Calculated properties

Nb2VPb5Te2 (P4/mmm)
functional: r2SCAN+rVV10
ρ_calc: 9.78 g/cm3
energy of cohesion: 4.04 eV atom⁻¹
DOS(E_F): 0.611 per eV per atom

chalcopyrite AgGaSe2
functional: r2SCAN
occupied Se 4p band center relative to the valence band maximum: -2.92 eV

Hf2TiMnAl3 (P6mm), +2% [11-20] uniaxial strain
functional: r2SCAN
remark: doubtful
lowest zone-centre optic mode frequency (negative when imaginary): 105.3 cm-1

cubic perovskite SrNbO3 (Pm-3m), +0.8% biaxial strain in the (111) plane
functional: CHGNet 0.3.0 (machine-learned potential)
average volume per atom: 14 A^3/atom
experiment: unstrained SrNbO3 (Pnma): volume 13.07 Å³/atom (diffraction)

Ca2MgZn3In4 (P-4m2)
functional: r2SCAN
shortest Zn–In distance: 2.60 angstrom
shortest Mg–In distance: 2.82 angstrom
shortest Ca–Zn distance: 3.31 angstrom

FeAu2ScO6 (C2/c)
functional: HSE06
largest absolute integrated magnetization in any Fe atomic sphere: 3.96 Bohr magnetons
largest absolute integrated magnetization in any O atomic sphere: 0.11 Bohr magnetons

In3GaAs4 (Pm), tin at the arsenic position (site 4 of 4), site fraction 1/16
functional: MACE-MPA-0 (machine-learned potential)
substitution energy: 0.9 eV

FeNi (P-6m2)
functional: r2SCAN
CIELAB lightness L*: 80
colour parameter a*: 4
yellowness (b*): -3
metric chroma C*_ab: 5

La2Rh3Bi2 (I213)
functional: r2SCAN+DMFT at 600 K with a fixed double counting, paramagnetic
charge gap of the paramagnetic DMFT solution: 0.0 eV
mass renormalisation factor within DMFT: 1.05
DMFT electronic specific heat coefficient per formula unit: 6.3 mJ/(mol K²)
largest equal-time local moment along one axis in DMFT: 1.16 Bohr magnetons
largest dynamically screened local magnetic moment along a single axis in the paramagnetic phase (DMFT): 0.01 Bohr magnetons

VMoF6 (R-3)
functional: PBEsol
remark: without LO-TO splitting
highest phonon wavenumber at q = 0 (without LO–TO splitting): 502 cm-1

NiMnSe3 (R-3)
functional: r2SCAN
g(E_F): 0.16 per eV per atom

FrLi2Bi (Pmmn)
functional: r2SCAN+rVV10
EFG V_zz (Fr): -14.5 ×10²¹ V/m²
asymmetry parameter η of the Fr EFG tensor: 0.37
EFG V_zz (Li): 0.23 ×10²¹ V/m²
asymmetry parameter η of the Li EFG tensor: 0.01
absolute value of eQV_zz/h at the lithium nucleus: 0.220 MHz
highest pure quadrupole resonance frequency of lithium: 0.110 MHz